Simulation summary

r²SCAN predicts that F12 K2 O1 Zr3 (R-3m, no. 166) has a volume of 13.6 Å³ per atom. In experiments on F12 K2 O1 Zr3 (R-3m), the volume is 13.69 Å³/atom (diffraction).

r²SCAN gives Co1 Nb1 P2 (Pnma, no. 62) a formation energy of -0.78 eV per atom.

r²SCAN predicts that B2 Ce1 Ir3 (P6/mmm, no. 191) has a largest atomic moment of 0.86 μB, a magnetisation of 0.12 T, a size of the spin polarisation at Fermi level of 14 % and a lead of parallel spins over the best other order of 3 meV per magnetic atom.

PW91 predicts that Hf1 O8 Sn1 Zr2 (I-4, no. 82) (remark: doubtful: it includes the strain energy of another functional's geometry) has a formation energy of -3.05 eV per atom.

MACE-MPA-0 (machine-learned potential) predicts that Al2 Si2 Sr3 (Immm, no. 71) has a formation energy of -0.41 eV per atom.

PBE predicts that blue gold (AuIn2) (under uniaxial strain of +0.5% in the [001] direction) has a density of states within about 0.2 eV of the Fermi level of 0.351 states/eV per atom, a mean Fermi velocity of 11.64 10⁵ m/s, an energy relative to the unstrained cell of 0.003 meV/atom and a uniaxial stress, positive in tension of 0.183 GPa.

r²SCAN predicts that As substituting for Ge in YCo2Ge2 (I4/mmm) (1 in 10) (remark: doubtful: the average over energy may be far from the value at the Fermi level itself, and can even change the other way) has a density of states within about 0.4 eV of the Fermi level of 0.603 states/eV per atom.

PBEsol, quasi-harmonic to first order predicts that Li1 Zn3 (P63/mmc, no. 194) has a mean linear thermal expansion at 300 K by PBEsol of 25.9 10⁻⁶/K and a mean Grüneisen parameter at 300 K by PBEsol of 1.84.

r²SCAN gives B2 InN a density of 8.48 g/cm³, an energy above competing phases of 1210 meV/atom, a cohesive energy of 2.48 eV/atom and a states at Fermi level of 0.45 per eV per atom. In experiments on InN (P63mc), the cohesive energy is 3.86 eV per atom (heats of formation). In experiments on InN (wurtzite, P63mc), the density is 6.88 g/cm³ (300 K).

RPBE gives rocksalt BaS (-0.75% isotropic strain within the (111) plane) a hole mass (harmonic mean over directions) of 0.617 m_e.

r²SCAN predicts that O6 Pb4 Rb3 Tl1 (R3, no. 146) has a net magnetic moment of 0.00 μB per atom.

r2SCAN+U+rVV10 predicts that Cl6 Li2 Mo1 (R-3, no. 148) has a largest atomic moment of 1.46 μB, a magnetisation of 0.12 T and a lead of parallel spins over the best other order of 1 meV per magnetic atom.

r²SCAN predicts that the (100) face of Be1 K2 O2 (P21/c, no. 14) has a surface energy of 0.42 J/m².

PBEsol gives ilmenite-type MgGeO3 a density of 4.922 g/cm³, a mean distance to the nearest neighbour of 1.902 Å, a lattice constant a of 4.962 Å, a lattice constant c of 13.76 Å and a mean distance from Mg to its 6 nearest neighbours of 2.099 Å. As measured, it has a density of 4.97 g/cm³ (ilmenite) and a = 4.938, c = 13.743 Å (diffraction).

r²SCAN predicts that B2 Pd1 W2 (Immm, no. 71) has a formation energy of -0.19 eV per atom.

PBE+D3(BJ) gives an atomically thin sheet of Sb1 Se4 Ta1 (Cm, no. 8) (number of layers: 3) a cleavage energy of 0.46 J/m².

derived from harmonic phonons (r2SCAN+U, with PBEsol+U's Born charges) predicts that Sr2Fe2F10·H2O (Cmce) has a harmonic heat capacity per volume at 298 K by r2SCAN+U of 2.62 MJ/(m³·K).

r²SCAN gives Al1 Ca2 Nd1 O5 (P4mm, no. 99) (remark: 4f moments left out) a net magnetic moment of 0.00 μB per atom.

PBEsol predicts that B2 Co1 Fe1 (Pmc21, no. 26) has a net magnetic moment of 0.26 μB per atom.

HSE06+D3 gives Sb2 Se5 Sn1 (C2/m, no. 12) a computed least direct gap of 1.11 eV and a density of 6.24 g/cm³.

SevenNet-0 (machine-learned potential) gives Si1 Sn3 (P-4m2, no. 115) a highest zone-centre vibration of the computed cell of 301.4 cm⁻¹ and an energy of mixing from Si and Sn in the Fd-3m structure of 116.8 meV/atom.

HSE06 gives Hg2 Mg1 S4 Zn1 (Pmn21, no. 31) a computed least direct gap of 1.90 eV.

optB86b-vdW predicts that MgBr2 (P-3m1) has a net magnetic moment of 0.00 μB per atom.

r2SCAN+rVV10 gives O3 P1 Tl1 (P-421c, no. 114) a density of 6.06 g/cm³, an energy above competing phases of -98 meV/atom and a cohesive energy of 4.90 eV/atom.